Computed values

* AgAl (R-3m): DFT (LDA) mean atomic volume 16 Å³ per atom [lab value: volume 17.18 Å³/atom (diffraction)]
* AgAlTe2 (I-42d): PET-OMAD-S (machine-learned potential) mean atomic volume 30 Å³ per atom [lab value: volume 29.31 Å³/atom (diffraction)]
* K2NaScF6 (I4/m): DFT-r2SCAN mean atomic volume 15 Å³ per atom [lab value: K2NaScF6 (Fm-3m): volume 15.20 Å³/atom (diffraction)]
* LaScAl2O6 (P2_1/c): DFT-PBE mean atomic volume 12 Å³ per atom